Calculated properties

Formula; Space group; Case; experiment; Method; Remark; Result
AgCuI2; I-42d, tetragonal; -; -; DD-r2SCANH with spin-orbit coupling; -; theoretical bandgap energy 2.71 eV
Sc5Ge2Te2; Cmce, orthorhombic; -; -; r²SCAN; -; total spin magnetic moment with spin-orbit coupling 2.08 μB per formula unit
RuGa3; P42/mnm, tetragonal; point defect B_Ga, Wyckoff position 4c at (0, 0.5, 0), growth conditions giving the defect its lowest formation energy; -; r2SCAN with HSE06 band edges; -; ΔE_f(q = 0) with the Fermi energy at the VBM 1.49 eV
2H-tungsten diselenide; -; +1.5% uniaxial deformation along [11-20]; WSe2 (P63/mmc): smallest direct gap 1.69 eV (as the energy of the A exciton, extrapolated to 0 K, by reflectance contrast spectroscopy, on a flake 20 nm thick); HSE06+D3(BJ); -; theoretical smallest direct gap 1.853 eV
Ba2Cu2CmNbO8; P4/mmm; -; -; HSE06; -; theoretical bandgap energy 1.98 eV
NbAs2; C2/m; +1.2% biaxial strain in the (001) plane; "NbAs2 (C2/m): a = 9.402, b = 3.395, c = 7.821 Å (powder X-ray diffraction, on the paper's own axes); unstrained NbAs2 (monoclinic, C2/m): density 7.41 g/cm³"; r²SCAN; -; "lattice parameter along the a axis 9.483 Å; lattice constant b 3.456 Å; c-axis length 7.827 Å; calculated density 7.262 g/cm³; average nearest-neighbor distance 2.626 Å; shortest Nb–X distance (X in the first shell) 2.676 Å"
HfNiAl(10-10) surface; P-62m, hexagonal; outermost layer Hf, subsurface Ni; -; r²SCAN; -; displacement of surface hafnium atoms away from the middle of the slab -0.14 Å
CaCeBi; I4/mmm; -; -; r2SCAN+rVV10; -; theoretical bandgap energy 0.00 eV
Mn(HSO4)2·H2O; P21/c; -; -; r2SCAN+U+rVV10; -; second-order elastic constant C46 8.1 GPa
PtSn4-type IrSn4; -; (010) plane strained biaxially by -3.6%; -; r²SCAN; doubtful; electronic density of states near the Fermi level (within about 0.2 eV) 0.259 states/eV per atom
La3Co4Ge4; I4/mmm; -; -; r²SCAN; -; volume 19.3 Å³/atom
SnAs4Te7; P-3m1, trigonal; -; -; r2SCAN+rVV10; "has imaginary modes; without LO-TO splitting"; highest optical phonon frequency at Γ 198 cm-1
Cd2P2Se6; R-3; -; -; r2SCAN+rVV10 and r2SCAN; -; "electron–LO-phonon coupling constant α_e 0.707; e⁻ polaron binding energy 13 meV; m*_pol (electron) 0.24 mₑ"
AgBi3O2(PO4)2; P1, triclinic; point defect v_Bi, crystallographic site 1a located at 0.18, 0.59, 0.07; -; r2SCAN with HSE06 band edges; -; "unpaired-electron count n_unp at a net charge of -2 1; unpaired-electron count n_unp at a net charge of -3 0.00"
Ti3VC2Ga2; P3m1; -; -; r2SCAN+rVV10; -; ΔH_f -0.82 eV atom⁻¹
GdSc3(BO3)4; P-1, triclinic; -; -; r²SCAN; -; "distance between the nearest boron and oxygen atoms 1.37 Å; distance between the nearest scandium and oxygen atoms 2.06 Å; distance between the nearest gadolinium and oxygen atoms 2.30 Å"